## Ti3TaAl2 (P-3m1)
DFT-r2SCAN results
Ti 3d partial density of states at the Fermi level per eV per Ti atom: 1.36
Ta 5d partial density of states at the Fermi level per eV per Ta atom: 1.31
Al 3p partial density of states at the Fermi level per eV per Al atom: 0.24

## vanadium ditelluride (VTe₂) (C2/m, #12)
r2SCAN+rVV10 results
m(V): 1.62 μ_B

## CoC2N2S2 (P-1)
DFT-HSE06 results
net spin moment: 0.00 Bohr magnetons per atom

## SrPt₂ (Fd3̄m, #227)
DFT-r2SCAN results
CIELAB lightness: 82
CIE a*: -3
CIELAB b*: 11
C*_ab: 12

## L12 Fe₃Pt (Pm3̄m, #221), +2.4% (110) biaxial strain
DFT (LDA) results
density of states within about 0.2 eV of the Fermi energy: 1.272 states/eV per atom
average Fermi velocity: 2.806 10⁵ m/s
spin polarization around the Fermi energy: -47.01 %
largest single-site spin moment (m_max): 2.621 μ_B
lab value: unstrained Fe3Pt (Pm-3m): ordered moment = 2.7 μB (for Fe)

## FeCuAl (P4/nmm, #129)
DFT-r2SCAN results
average volume per atom: 12.3 A^3/atom

## Sr₂IrZn₆ (P3̄m1, #164)
DFT-r2SCAN results
Zn quadrupolar coupling constant C_Q (absolute value): 16.1 MHz
highest-frequency Zn NQR line: 4.78 MHz

## Zr₂Ni₉In (P4/mmm, #123)
DFT-r2SCAN results
rigidity modulus: 81.3 GPa
Young's modulus: 212 GPa
Poisson's ratio ν: 0.31
calculated density: 8.97 g/cm³
modulus of hydrostatic compression: 183 GPa
A_U: 0.61

## La₂RhCu₄Ga₃ (P4̄m2, #115)
DFT-r2SCAN results
real part of the dielectric constant at a wavelength of 633 nm: -8.3
imaginary part of the dielectric constant at a wavelength of 633 nm: 14

## V₃Ta₅ (P4/mmm, #123), -1% (001) biaxial strain
DFT-r2SCAN results
density of states within about 0.2 eV of the Fermi energy: 1.542 states/eV per atom
mean in-plane stress (negative in compression): -2.782 GPa

## CuAu6Zn (P4/mmm)
DFT-r2SCAN results
electronic density of states N(E_F) with SO coupling: 0.30 per eV per atom

## Ca₄BiAsBr₂ (P2/m, #10)
r2SCAN+rVV10 results
formation enthalpy: -1.62 eV atom⁻¹

## Y₄Zn (C2/m, #12)
DFT-r2SCAN results
net spin moment: 0.00 Bohr magnetons per atom

## Au₃VSe₄ (P4̄3m, #215), +1.5% (110) biaxial strain
r2SCAN+rVV10 results
average volume per atom: 26.7 A^3/atom

## amorphous Hf-Al-O-N (cation ratio Hf:Al = 80:20, N/(N+O) = 0.5)
r2SCAN+rVV10 results
remark: a learned potential made the glass
electronic contribution to the dielectric constant: 5.57
ε_static: 23.0

## Pd₇As₂Se₂ (C2/m, #12)
DFT-r2SCAN results
mean net atomic charge of Pd from Bader analysis: -0.02 e
mean net atomic charge of As from Bader analysis: 0.22 e
mean net atomic charge of Se from Bader analysis: -0.16 e

## Hf₃TiPd₂ (P4mm, #99), -2.4% (001) biaxial strain
DFT-r2SCAN results
a-axis length: 3.145 angstrom
c: 11.10 angstrom
calculated density: 12.04 g/cm³
nearest-neighbor distance averaged over all atoms: 2.830 angstrom
shortest Hf–neighbor distance in the first coordination shell: 2.872 angstrom
longest Hf bond length in the first coordination shell: 3.669 angstrom

## MoSe₂/phosphorene bilayer
HSE06 with r2SCAN's spin-orbit shift results
calculated E_g(bottom layer): 1.55 eV
calculated E_g(top layer): 1.79 eV

## Ba2ScMoO6 (I4/mmm)
r2SCAN+U shifted to the HSE06 gap results
calculated optical absorption onset relative to E_g: 1.86 eV
direct absorption edge (α = 10 μm⁻¹): 3.05 eV
direct absorption coefficient at 589 nm: 0.10 per μm
ideal solar conversion efficiency of a 0.5 micron thick PV cell without phonon-assisted absorption: 3.8 %

## VFe₆Si (P4/mmm, #123)
DFT-r2SCAN results
mean Bader atomic volume of vanadium: 9.8 Å³
mean Bader atomic volume of iron: 11.6 Å³
mean Bader atomic volume of silicon: 13.3 Å³

## BaCuCo₂F₈ (P1̄, #2)
r2SCAN+U results
C24: 11.1 GPa
C25: 2.7 GPa
C26: 15.7 GPa
C34: 10.0 GPa
C35: -1.0 GPa
C36: 3.7 GPa

## Cs₃SiF₇ (P4/mbm, #127)
DFT-r2SCAN results
hull distance: 0.0 meV/atom
cohesive energy (E_coh): 4.50 eV atom⁻¹
calculated density: 4.42 g/cm³

## GeSi₅ (P3m1, #156), at a pressure of 1.5 GPa
DFT-r2SCAN results
remark: without LO-TO splitting
highest-frequency Γ mode without LO–TO splitting: 516 1/cm

## Zr₆AgIn₅ (Cmmm, #65)
DFT-r2SCAN results
C_abs/V of a small sphere in water (400–700 nm): 15 μm²/μm³
C_abs/V of a small sphere in water (700–1350 nm): 7.2 μm²/μm³